Crystal & Space group & System & Functional & Result & experiment \\
\hline
LiO2Ru & Pnnm & - & PBEsol+DMFT at 600 K & magnetic ions' share of the states at the poorer edge of the gap by DMFT, taken as 0 if there is no gap or a wide band sets it 0.0 %; electronic heat capacity coefficient by DMFT 8.4 mJ/(mol K²) & - \\
AgBr & P63/mmc & element: Ag & a learned potential, harmonic, on a structure that the potential relaxed and DFT didn't & ratio of the lowest phonon gap's upper edge to its lower (1 if there is no gap) by a learned potential 1; zero-point energy by a learned potential 14.8 meV per atom; vibrational entropy at 298 K by a learned potential 104.6 J/(mol K); mean frequency of Ag's vibrations by a learned potential 63 cm⁻¹; root-mean-square displacement of Ag along one axis at 298 K by a learned potential 0.189 Å & AgBr (Fm-3m): standard entropy 107.1 J/(mol K) (298.15 K, evaluated compilation) \\
Ba2Bi2Zn & Ibam & - & PET-OMAD, quasi-harmonic to first order, at constant pressure (on a structure that the potential relaxed and DFT didn't) & heat capacity at constant pressure at 300 K by a learned potential 126.5 J/(mol K) & - \\
Al9BaCo2 & P6/mmm & element: Al & PBEsol, harmonic & ratio of the lowest phonon gap's upper edge to its lower (1 if there is no gap) by PBEsol 1.31; zero-point energy by PBEsol 44.6 meV per atom; vibrational entropy at 298 K by PBEsol 306 J/(mol K); mean frequency of Al's vibrations by PBEsol 259 cm⁻¹; mean force constant of Al by PBEsol 120 N/m; root-mean-square displacement of Al along one axis at 0 K by PBEsol 0.0529 Å & - \\
B2BeC2 & Cc & - & a learned potential, harmonic, at constant volume, on a structure that the potential relaxed and DFT didn't & harmonic heat capacity at 298 K by a learned potential 55.0 J/(mol K) & - \\
F2LiO2V & I41md & - & r2SCAN+rVV10, harmonic & ratio of the lowest phonon gap's upper edge to its lower (1 if there is no gap) by r2SCAN 1.18; zero-point energy by r2SCAN 71.3 meV per atom; vibrational entropy at 298 K by r2SCAN 99.0 J/(mol K); harmonic heat capacity at 298 K by r2SCAN 112.2 J/(mol K) & - \\
CaN2Nb & R-3m & - & PBEsol, quasi-harmonic to first order, at constant pressure & heat capacity at constant pressure at 300 K by PBEsol 82.4 J/(mol K) & - \\
KF & Fm-3m & - & GGA-PBEsol & mean linear thermal expansion coefficient at 300 K 32.61 10⁻⁶/K; mean Grüneisen parameter at 300 K 1.587; heat capacity at constant pressure at 300 K 49.40 J/(mol K); entropy at 298.15 K 66.48 J/(mol K) & linear thermal expansion coefficient 30 10⁻⁶/K, Grüneisen parameter 1.45 (298 K, thermal expansion), heat capacity 48.97 J/(mol K) (B1, 298 K), standard entropy 66.6 J/(mol K) (298 K) \\
antifluorite K2Se & Fm-3m & - & GGA-PBEsol & lowest optical phonon at the zone centre (negative if imaginary) 120.8 cm⁻¹; mean linear thermal expansion coefficient at 300 K 27.72 10⁻⁶/K; mean Grüneisen parameter at 300 K 1.324; heat capacity at constant pressure at 300 K 75.63 J/(mol K); entropy at 298.15 K 133.14 J/(mol K) & - \\
Cd4Te3S & P-43m & - & PET-OMAD-S (machine-learned potential) & mean linear thermal expansion coefficient at 300 K 5.376 10⁻⁶/K; mean Grüneisen parameter at 300 K 0.556; heat capacity at constant pressure at 300 K 193.44 J/(mol K); entropy at 298.15 K 363.52 J/(mol K) & - \\
A15 SbV3 & - & - & PET-OMAD-S (machine-learned potential) & lowest optical phonon at the zone centre (negative if imaginary) 115.7 cm⁻¹; mean linear thermal expansion coefficient at 300 K 8.727 10⁻⁶/K; mean Grüneisen parameter at 300 K 1.776; heat capacity at constant pressure at 300 K 92.20 J/(mol K); entropy at 298.15 K 106.36 J/(mol K) & - \\
Au & - & under 3 GPa & GGA-PBEsol & mean linear thermal expansion coefficient at 300 K 12.99 10⁻⁶/K; mean Grüneisen parameter at 300 K 3.059; heat capacity at constant pressure at 300 K 25.53 J/(mol K); entropy at 298.15 K 46.89 J/(mol K) & Au (Fm-3m) at ambient pressure: Grüneisen parameter 3.05, heat capacity 26 J/(mol K) (ordinary temperatures), standard entropy 47.4 J/(mol K) (298.15 K, evaluated compilation); Au (fcc, Fm-3m) at ambient pressure: linear thermal expansion coefficient 14 10⁻⁶/K (298 K) \\
AlN2Ti & P-4m2 & - & PET-OMAD-S (machine-learned potential) & lowest optical phonon at the zone centre (negative if imaginary) 268.2 cm⁻¹; mean linear thermal expansion coefficient at 300 K 3.102 10⁻⁶/K; mean Grüneisen parameter at 300 K 0.701; heat capacity at constant pressure at 300 K 70.40 J/(mol K); entropy at 298.15 K 58.00 J/(mol K) & - \\
rock-salt TiN & Fm-3m & double counting: fixed, kelvin: 600 & PBEsol+DMFT at 600 K with a fixed double counting & magnetic ions' share of the states at the poorer edge of the gap by DMFT, taken as 0 if there is no gap or a wide band sets it 0.0 %; electronic heat capacity coefficient by DMFT 2.4 mJ/(mol K²) & TiN (B1, Fm-3m): Sommerfeld coefficient 3.3 mJ/(mol K²) (low-temperature specific heat) \\
rock-salt MgS & Fm-3m & - & GGA-PBE & mean linear thermal expansion coefficient at 300 K 16.32 10⁻⁶/K; mean Grüneisen parameter at 300 K 1.724; heat capacity at constant pressure at 300 K 46.48 J/(mol K); entropy at 298.15 K 51.96 J/(mol K) & linear thermal expansion coefficient 14.6 10⁻⁶/K (cubic), heat capacity 45.6 J/(mol K) (298 K), standard entropy 12.03 cal/(mol K) (298 K) \\
SrCd2Ge2 & I4/mmm & - & GGA-PBEsol & lowest optical phonon at the zone centre (negative if imaginary) 39.47 cm⁻¹; mean linear thermal expansion coefficient at 300 K 18.03 10⁻⁶/K; mean Grüneisen parameter at 300 K 1.694; heat capacity at constant pressure at 300 K 126.40 J/(mol K); entropy at 298.15 K 228.05 J/(mol K) & - \\
S2Th & Fm-3m & - & PBEsol, quasi-harmonic to first order, at constant pressure & heat capacity at constant pressure at 300 K by PBEsol 70.2 J/(mol K) & S2Th (Pnma): heat capacity 70.5 J/(mol K) \\
PV3 & Pm-3n & - & PBEsol, quasi-harmonic to first order, at constant pressure, with the electrons' part, if any & heat capacity at constant pressure at 300 K by PBEsol 89.6 J/(mol K) & - \\
Ac2CsNaO4 & P3m1 & - & PBEsol, harmonic, at constant volume & harmonic heat capacity at 298 K by PBEsol 182.4 J/(mol K) & - \\
HfAu4 & P21/m & - & PBEsol, harmonic, at constant volume & harmonic heat capacity at 298 K by PBEsol 122.0 J/(mol K) & - \\
AsIn4P3 & R3m & - & PET-OMAD-S (machine-learned potential) & lowest optical phonon at the zone centre (negative if imaginary) 38.99 cm⁻¹; mean linear thermal expansion coefficient at 300 K 4.553 10⁻⁶/K; mean Grüneisen parameter at 300 K 0.584; heat capacity at constant pressure at 300 K 183.84 J/(mol K); entropy at 298.15 K 269.12 J/(mol K) & - \\
PtSc & R-3m & - & GGA-PBEsol & mean linear thermal expansion coefficient at 300 K 13.45 10⁻⁶/K; mean Grüneisen parameter at 300 K 2.637; heat capacity at constant pressure at 300 K 50.08 J/(mol K); entropy at 298.15 K 86.22 J/(mol K) & - \\
InPd2Tb2 & P4/mbm & - & a learned potential, quasi-harmonic to first order, at constant pressure, on a structure that the potential relaxed and DFT didn't & heat capacity at constant pressure at 300 K by a learned potential 124.5 J/(mol K) & - \\
SbTc2V & Fm-3m & element: Sb & PET-OMat, harmonic (on a structure that the potential relaxed and DFT didn't) & ratio of the lowest phonon gap's upper edge to its lower (1 if there is no gap) by a learned potential 1; zero-point energy by a learned potential 29.7 meV per atom; vibrational entropy at 298 K by a learned potential 134.4 J/(mol K); harmonic heat capacity at 298 K by a learned potential 94.4 J/(mol K); mean frequency of Sb's vibrations by a learned potential 161 cm⁻¹; root-mean-square displacement of Sb along one axis at 298 K by a learned potential 0.065 Å & - \\